DFT results

We ran HSE06 hybrid DFT on TlTaS3 in Pnma and found that its calculated E_gap is 0.92 eV. Experiment gives it a band gap of 0.78 eV (chain structure of edge-sharing double octahedra, powder, optical measurement).
We ran HSE06 hybrid DFT on CdI2-type SiS2 and found that its calculated E_gap is 2.23 eV.
When AuSbF6 in R-3, rhombohedral is calculated with PBE0, the calculated E_gap is 3.43 eV.
When SnCsAsBr6 in P312, trigonal is calculated with r2SCAN+rVV10, the calculated E_gap is 2.47 eV.
We ran BEEF-vdW on NiCo5Fe2 in I4/mmm, tetragonal and found that its calculated E_gap is 0.00 eV.
We ran DFT (PBEsol) on ordered Ba0.8Ca0.2Se in R-3m, rhombohedral and found that its calculated E_gap is 1.75 eV.
When Hf2(CN2)N2 in P-3m1 is calculated with DD-RSH-CAM with spin-orbit coupling, the calculated E_gap is 3.98 eV.
When CuLaBaSe3 in Cmcm, orthorhombic (with the lattice vectors of BaYCuSe3) is calculated with PBEsol0, the calculated E_gap is 2.40 eV.
We ran HSE06 hybrid DFT on Cr4SiSe8 in F-43m, cubic and found that its calculated E_gap is 0.76 eV.
We ran HSE06 hybrid DFT on V2FeAg2RbO8 in P-3, trigonal and found that its calculated E_gap is 3.21 eV.
We ran HSE06 hybrid DFT on Na23Sb7S32 in C2 and found that its calculated E_gap is 2.82 eV.
We ran DD-RSH-CAM on RbHS in P2_1/m, monoclinic and found that its calculated E_gap is 5.92 eV.
When a (010)-oriented Ti2HfN2 surface in Immm, orthorhombic (6.1 Å thick film) is calculated with HSE12s+SOC, the calculated E_gap is 0.00 eV.
When NaInCl4 in C2/m is calculated with HSE06 hybrid DFT, the calculated E_gap is 4.54 eV.
We ran vdW-DF-cx on F in I4/m, tetragonal (under 8 GPa) and found that its calculated E_gap is 1.97 eV.
We ran r2SCAN meta-GGA on Na5C3N6 in Im-3m, cubic and found that its calculated E_gap is 0.00 eV.
We ran HSE06 hybrid DFT on Ni2HfSi2 in I4/mmm, tetragonal (uniaxially strained by +0.75% along [100]) and found that its calculated E_gap is 0.00 eV.
When In3Cu3Ag in I4mm, tetragonal is calculated with DFT (PBEsol), the calculated E_gap is 0.00 eV.
We ran LAK on FePdPt2 in P4/mmm (+1.5% uniaxial strain along [110], other dimensions held) and found that its calculated E_gap is 0.00 eV.
When CeNa2Cs2S4 in C2/m, monoclinic is calculated with r2SCAN+rVV10, the calculated E_gap is 1.22 eV.
We ran r2SCAN meta-GGA on In2AuSr in P2_1/m, monoclinic and found that its calculated E_gap is 0.00 eV.
When Ga3Sc2Y3O12 in P31m, trigonal is calculated with HSE06 hybrid DFT, the calculated E_gap is 4.77 eV.
When antifluorite Rb2O in Fm-3m, cubic (under 2 GPa) is calculated with HSE06 hybrid DFT, the calculated E_gap is 2.89 eV.
We ran HSE06 hybrid DFT on a (110)-oriented AgKCsSb surface in Ama2, orthorhombic (12.8 Å thick film) (remark: doubtful: the gap is so narrow that the bands may be crossed or inverted) and found that its calculated E_gap is 0.10 eV.
We ran HSE06 hybrid DFT on Sr2Mn(OH)6 in P21/c and found that its calculated E_gap is 3.84 eV.
When C10F4N4S4 in P2_1/c, monoclinic is calculated with HSE03, the calculated E_gap is 1.93 eV.
When MgBe2Sb2 in P-3m1 is calculated with HSE06 hybrid DFT, the calculated E_gap is 0.00 eV.
We ran optB86b-vdW on LaPd2Al in R-3m and found that its calculated E_gap is 0.00 eV.
We ran HSE06 hybrid DFT on PdTa in P4/nmm, tetragonal (biaxially strained by +3% in the (001) plane) and found that its calculated E_gap is 0.00 eV.
When Ga3AlP2SbAs in P1 is calculated with PBEsol+D3, the calculated E_gap is 0.28 eV.
When ZnBa2O3 in Immm, orthorhombic (uniaxially strained by -1% along [100]) is calculated with HSE06 hybrid DFT, the calculated E_gap is 2.21 eV.
When LiClO4·3H2O in P63mc is calculated with r2SCAN+rVV10, the calculated E_gap is 6.35 eV.